| Formula | Symmetry | System | Theory | Remark | Result | measured |
|---|---|---|---|---|---|---|
| Sr2Cu2NpSe5 | C2/m | - | r2SCAN+rVV10 | - | closest Cu–Se contact distance 2.43 Å; closest Np–Se contact distance 2.81 Å; closest Sr–Se contact distance 3.06 Å | - |
| ordered MgNi5As1.5P0.5 | C2 | +1.5% (010) biaxial strain | HSEsol | - | density of electronic states g(E) within roughly 0.4 eV on either side of the Fermi level 0.376 states/eV per atom; energy relative to the unstrained structure 3.562 meV/atom; mean in-plane normal stress in the tension-positive convention 2.946 GPa | - |
| SnCuNiMg | F-43m | - | r²SCAN | - | shear modulus G 44.7 GPa; Young modulus 118 GPa; Poisson ratio (ν) 0.32; mass density 7.37 g cm⁻³; bulk modulus B 112 GPa; A_U 2.8 | - |
| LaPoF | P63/mmc | - | r²SCAN | - | E_hull 12 meV/atom; atomisation energy per atom 5.19 eV/atom; mass density 7.97 g cm⁻³; formation energy E_f calculated with spin–orbit coupling (SOC) -2.796 eV/atom | - |
| ZrAc2Cs2Se6 | C2/m | barium dopant on a cesium site | r2SCAN+rVV10 with HSE06 band edges | further charges may be stable | (+/0) donor level above the valence band 2.34 eV; donor ionization energy (+/0) 0.34 eV | - |
| PtRh4V | Cmmm | - | r²SCAN | - | plasma frequency ω_p 5.32 eV; square root of the mean-square Fermi velocity 4.73 ×10⁵ m/s; product of resistivity and mean free path 8.72 ×10⁻¹⁶ Ω m²; lowest free-carrier plasma energy 4.35 eV; maximum plasma frequency 6.18 eV; ρ_0λ along the best axis 6.49 ×10⁻¹⁶ Ω m² | - |
| Rb4As2Se5 | Cm | - | r2SCAN with spin–orbit coupling | - | r2SCAN gap with SOC 1.92 eV | - |
| luzonite-type In0.25Ga0.75P | P-43m | holes in the valence band | HSE06 with spin–orbit coupling | - | Seebeck coefficient α for a doping density of 1e+18/cm³ at 900 K 683 μV/K; Seebeck coefficient α for a doping density of 1e+19/cm³ at 900 K 485 μV/K; Seebeck coefficient α for a doping density of 1e+20/cm³ at 900 K 291 μV/K; Seebeck coefficient α for a doping density of 1e+21/cm³ at 900 K 120 μV/K | - |
| ordered W0.5Mo0.5Te2 | Cm | - | r2SCAN+rVV10 | - | elastic tensor component C11 30.7 GPa; elastic tensor component C12 18.4 GPa; elastic tensor component C13 22.3 GPa; elastic tensor component C22 117 GPa; elastic tensor component C23 42.1 GPa; elastic tensor component C33 148 GPa | - |
| La3AuGeSe7 | P63 | at 300 K | r2SCAN+rVV10 | - | third-order anharmonic force in classically sampled thermal configurations as a percent of the harmonic force 19; % of heat-carrying phonon scattering from 4ph processes 5; percentage contribution of tunneling to thermal conductivity 11 | - |
| AlAuMgSc | F-43m | - | r²SCAN | - | unscreened Drude ħω_p 5.50 eV; lowest plasmon excitation energy 12.77 eV; plasmonic quality factor −ε_1/ε_2 at 633 nm 0.27; solar absorptance of an opaque sample 41 %; luminous transmittance of a 10 nm thick film 41 %; mean imaginary part of the interband dielectric function from 800 to 2500 nm 28 | - |
| Bi6GaO12 | R-3 | - | HSE | - | size of the largest magnetic moment inside any oxygen atomic sphere 0.24 μB | - |
| cyclododecasulfur (sulfur) | - | +3% (001) biaxial strain | r²SCAN | - | calculated energy gap 2.43 eV | unstrained S (Fddd): band gap 2.6 eV (300 K) |
| Zn2Pt8W | C2/m | - | r²SCAN | - | average net Bader charge per W atom 1.46 e; average net Bader charge per Pt atom -0.36 e; average net Bader charge per Zn atom 0.71 e | - |
| Hg5TlCl11 | C2/m | - | r2SCAN+rVV10 | - | calculated smallest same-k valence-to-conduction gap with SOC 3.36 eV | - |
| orthorhombic SrZrO3(101) on top of zinc-blende BN(100) | - | - | r2SCAN+rVV10 | - | work of separation per unit area 2.87 J/m²; shortest interfacial contact distance 1.39 Å; interface dipole Δ -1.38 eV | - |
| amorphous GeO2 | - | Ga on Ge's site | HSE | this method missed its lab check; a learned potential made the glass | σ of the vertical level E − E_V over sites, q = 0 → -1 0.34 eV; σ of the vertical level E − E_V over sites, q = -1 → 0 0.17 eV | - |
| HfRu3C | Pm-3m | Zr substituting for Hf, 1 in 8 | HSE03 | - | density of electronic states g(E) within roughly 0.4 eV on either side of the Fermi level 0.235 states/eV per atom | - |
| tetragonal scheelite bismuth vanadate | - | - | LAK | - | volume per atom 13.2 Å³/atom | BiVO4 (Pbcn): volume 13.51 Å³/atom (diffraction) |
| MgCu2SiSeS3 | Cm | fluorine dopant on a sulfur site, at (0.89, 0, 0.73), Wyckoff 2a | DD-RSH-CAM | - | (+/-) transition level above the valence band 2.14 eV; (+/-) transition level below the conduction band 1.23 eV | - |
| CdAg4Cl8 | R-3 | - | r2SCAN+rVV10 | - | net magnetization 0.15 μB per atom | - |
| GaAg3Ca2 | Cm | - | r²SCAN | - | calcium 3d density of states at the Fermi energy per eV per calcium atom 0.47; silver 4d density of states at the Fermi energy per eV per silver atom 0.050; gallium 4s density of states at the Fermi energy per eV per gallium atom 0.038; gallium 4p density of states at the Fermi energy per eV per gallium atom 1.26 | - |
| SnSe2 | R-3m | on the lattice of PtSe2 | HSE | - | calculated energy gap 0.42 eV | SnSe2 (P-3m1): band gap 1.0 eV (n-type) |
| amorphous Ge–Si–Se (25 at.% Ge, 6 at.% Si and 69 at.% Se) | - | - | HSE | a learned potential made the glass | calculated bandgap without tail states 2.417 eV | - |